Simulation summary

[HSE06@PBE] ZrSiC2 (R3m): calculated electronic band gap = 1.81 eV
[DFT-r2SCAN] KLaSiS4 (P21/m): formation enthalpy = -1.70 eV/atom
[DFT-r2SCAN] LuTi2Ga4 (I4/mmm): largest local moment = 0.73 Bohr magnetons, magnetisation μ0M = 0.00 T, modulus of the electron spin polarization P(EF) = 0.0 %, energy of the lowest non-ferromagnetic order relative to the ferromagnetic state = -12 meV per magnetic atom
[DFT-PBEsol] β-cristobalite SiO2 (I-42d): ρ = 2.198 g/cm³, mean nearest-neighbour (NN) spacing = 1.617 Å, lattice constant a = 4.977 Å, lattice constant c = 7.328 Å, shortest interatomic distance involving Si = 1.617 Å; vs experiment: a = 5.07, c = 7.17 Å (β-cristobalite); SiO2 (amorphous, fused quartz glass): density 2.2 g/cm³ (293 K)
[DFT-PBEsol] Tl3Pb (Pm-3m): thermal pressure coefficient at 300 K (PBEsol) = 3.31 MPa/K, isentropic temperature-pressure coefficient (PBEsol, 300 K) = 16.8 K/GPa
[DFT-HSE06] vacancy-ordered double perovskite Cs2GeCl6 (Fm-3m): calculated direct band gap = 3.74 eV, ρ = 3.17 g/cm³, E_hull (compound itself excluded from the hull) = -17 meV per atom; vs experiment: density 3.45 g/cm³ ((NH4)2PtCl6 type, single crystal)
[r²SCAN+rVV10] ZnC2N3 (C2/m): Debye velocity vD = 1.93 km/s, longitudinal sound velocity along the fastest direction = 7.99 km/s, minimum sound velocity over all directions = 1.08 km/s, polycrystalline acoustic impedance = 8.8 MRayl, Cahill minimum thermal conductivity κ_min at 300 K = 0.65 W/m-K
[DFT-r2SCAN] AuSn2 (Pa-3): ρ = 9.56 g/cm³, E_hull (compound itself excluded from the hull) = 32 meV per atom, cohesive energy (E_coh) = 3.37 eV/atom, electronic DOS g(EF) = 0.60 per eV per atom; vs experiment: AuSn2 (Pbca): density 10.168 g/cm³ (296.9 K, specific gravity of alloy at this composition)
[r²SCAN+rVV10] Li3AlF6 (Pna2_1): calculated electronic band gap = 9.31 eV
[DFT-PBE] Al2AsSb (P-4m2): lattice constant a = 4.236 Å, lattice constant c = 11.93 Å, ρ = 3.889 g/cm³, mean nearest-neighbour (NN) spacing = 2.575 Å, minimum distance between any two atoms = 2.522 Å
[DFT-r2SCAN] Ra2ScNbO6 (R-3m): ρ = 7.79 g/cm³, cohesive energy (E_coh) = 6.36 eV/atom
[DFT-HSE06] fourfold vacancy beside Ti and Y in HfO2 at Δμ(O) = −4.15 eV (remark: Fermi level 2 eV below the conduction edge): E^f = 2.54 eV
[r²SCAN+D4] C3Se2Cl4 (P2_1/m): net magnetization = 0.00 μB/atom
[PBEsol on HSE06 bands + SOC] AlBN2 (Cm): electron mobility averaged over all directions at 300 K = 147.4 cm² V⁻¹ s⁻¹, 300 K electron mobility averaged within the strain plane = 170.3 cm² V⁻¹ s⁻¹, electron mobility μe normal to the strain plane at 300 K = 101.7 cm² V⁻¹ s⁻¹
[DFT-r2SCAN] Ra3CuBeO5 (P21/m) (remark: the magnetic order is undecided): net magnetization = 0.10 μB/atom
[DFT-r2SCAN] SrTe2O6 (Ima2): formation enthalpy = -1.58 eV/atom
[RPBE] SrAg4Sb2 (R-3m), compare: mixture: GGA-RPBE atomic volume = 25.10 Å³ per atom, ΔEf (RPBE) = -0.311 eV/atom; vs experiment: volume 23.19 Å³/atom (295 K, diffraction)
[LDA (VWN)] B2 RhAl (Pm-3m): electronic density of states near the Fermi level (within about 0.4 eV) = 0.286 states/eV per atom
[DFT-PBEsol] Y2C (R-3m), at 4.5 GPa: electrical resistivity at 300 K = 48.5 μΩ-cm; vs experiment: Y2C (R-3m) at ambient pressure: resistivity 217 μΩ cm (polycrystal, 300 K)
[DFT-r2SCAN] MnOsSi (Pnma): formation enthalpy = -0.39 eV/atom
[DFT-r2SCAN] Sr(BF4)(HF2) (P2): formation enthalpy = -3.17 eV/atom
[DFT-r2SCAN] LiCaNi2P2 (P-3m1): ρ = 4.39 g/cm³, E_hull (compound itself excluded from the hull) = 32 meV per atom, cohesive energy (E_coh) = 4.16 eV/atom, electronic DOS g(EF) = 0.52 per eV per atom
[rVV10] D022 TiAl3, at 6 GPa: minimum optical phonon frequency ω_min at the Γ point (imaginary modes negative) = 214.2 1/cm
[DFT-r2SCAN] 2H-TaSe2 (P6_3/mmc) (remark: the magnetic order is undecided): largest local moment = 0.41 Bohr magnetons, modulus of the electron spin polarization P(EF) = 38 %
[DFT-r2SCAN] Ac2Mn2O7 (Cmcm) (remark: the magnetic order is undecided): net magnetization = 0.00 μB/atom
[DFT-r2SCAN] RbLiS (P4/nmm): calculated smallest valence-to-conduction band gap at the same k-point = 3.642 eV
[DFT-PBEsol] InAl2PAs2 (P3m1), -0.75% uniaxial strain along [1-100]: cell volume per atom = 23.6 Å³ per atom
[DFT-r2SCAN] BiFeSiO5 (C2/c): cell volume per atom = 11.9 Å³ per atom
[DFT-r2SCAN] SnF3 (Fm-3m): ρ = 3.54 g/cm³, E_hull (compound itself excluded from the hull) = 36 meV per atom, cohesive energy (E_coh) = 4.04 eV/atom
[DFT-r2SCAN] α-Ta2C, -2.4% biaxial strain in the (0001) plane: (ρλ)_c = 20.31 10⁻¹⁶ Ω m², E_strain = 30.87 meV per atom, average in-plane normal stress (+ tensile, − compressive) = -15.45 GPa
[DFT-PBEsol] PaBO4 (I4_1/amd): thermal pressure coefficient at 300 K (PBEsol) = 2.95 MPa/K
[r²SCAN+rVV10] KSn2Se4 (Cm): ρ = 4.35 g/cm³, E_hull (compound itself excluded from the hull) = 17 meV per atom, cohesive energy (E_coh) = 3.37 eV/atom; vs experiment: KSn2Se4 (monoclinic): density 4.38 g/cm³ (single crystal, calculated from X-ray cell)